Calculated properties

## Ba1 Li4 Te3 in R3̄m
DFT (PBE) results
energy of formation: -1.23 eV per atom

## B1 Ba1 F3 O1 in P2₁
DFT (PBE) results
net moment: 0.00 μB per atom

## Ti2Si2N5 in P-3m1
r2SCAN+rVV10 results
energy of formation: -1.53 eV per atom

## OsO₂ (osmium dioxide) in P4₂/mnm
MACE-MPA-0 (machine-learned potential) results
volume: 10.9 Å³ per atom
measured: volume 10.75 Å³/atom (diffraction)

## YAl₂ (yttrium dialuminide) in Fd3̄m
WC results
density of states within about 0.2 eV of the Fermi level: 0.639 states/eV per atom

## TiSiO₄ (titanium orthosilicate) in Pmn2₁
rigid-ion Morse (force field) results
lowest optical phonon at the zone centre (negative if imaginary): -31.60 cm⁻¹

## Na1 O2 Tl1 in R3̄m
DFT-LDA results
calculated smallest direct gap: 0.691 eV

## Al1 Ga1 Te3 in Cm
rev-vdW-DF2 results
density: 5.01 g/cm³
energy above competing phases: 11 meV/atom

## B2 Co2 La1 in I4/mmm
r2SCAN meta-GGA results
volume: 13.2 Å³ per atom

## K3PtH6 in Fm-3m
r2SCAN meta-GGA results
density: 3.37 g/cm³
energy above competing phases: 123 meV/atom
cohesive energy: 2.55 eV/atom
states at Fermi level: 0.16 per eV per atom

## Al3 Au1 in P6₃/mmc
DFT (PBE) results
volume: 18.1 Å³ per atom

## 3R-MoS2 in R3m, sheet, 1 layer
DFT-LDA results
cleavage energy: 0.38 J/m²

## LiGaCl₄ (lithium tetrachlorogallate) in C2/m, freestanding sheet, thickness of 2 layers
PBE+D3(BJ) results
surface electron affinity: 4.54 eV

## Pt2 Se1 Te3 in P3̄m1
r2SCAN+rVV10 results
volume: 24.1 Å³ per atom

## Mo2 S1 Se3, freestanding sheet, in-plane uniaxial ε = +2%, ⊥ shortest lattice translation
Stillinger-Weber (force field) results
energy relative to the unstrained cell: 3.748 meV/atom
uniaxial stress, positive in tension: 1.938 N/m

## PbBi2TiO6 in R3, +2% biaxial strain in the (0001) plane
DFT (PBEsol) results
static permittivity: 52.6

## Li1 Lu1 O4 Pb1 in Cc
r2SCAN meta-GGA results
calculated least direct gap: 2.18 eV

## Cr2 Mg1 Mn2 O8 in Imm2
r2SCAN+U results
largest atomic moment: 2.70 μB
magnetisation: 0.00 T
lead of parallel spins over the best other order: -2 meV per magnetic atom

## Lu1 Zn3 in P6₃/mmc
r2SCAN meta-GGA results
net moment: 0.00 μB per atom

## Be2 Pt1 Ru1 in Fm3̄m
r2SCAN meta-GGA results
width of the hyperbolic range of photon energy: 0.00 eV
chroma C*: 20
lightness L*: 78
redness a*: 5
yellowness b*: 20
least plasma energy over polarisations: 7.92 eV

## Ag6 Sr5 Te2 in P3̄m1
r2SCAN+rVV10 results
highest plasma frequency of any direction: 4.58 eV
difference between the highest and the lowest plasma frequency: 4.06 eV

## Li2SnN2 in P-3m1, (11-20) surface, 9.8 Å film
HSE06 hybrid DFT results
surface ionization energy: 5.11 eV

## U2OsC2 in I4/mmm
PBEsol, at 300 K with vibrations results
volume at 300 K with vibrations by PBEsol: 14.49 Å³ per atom

## Al1 Ge7 Ti4 in I4̄m2, He interstitial
r2SCAN meta-GGA results
binding energy of one added He atom: -3.25 eV
volume that one added He atom takes up: 13.4 Å³
change of the cell's net moment with one He atom added: 0.00 μB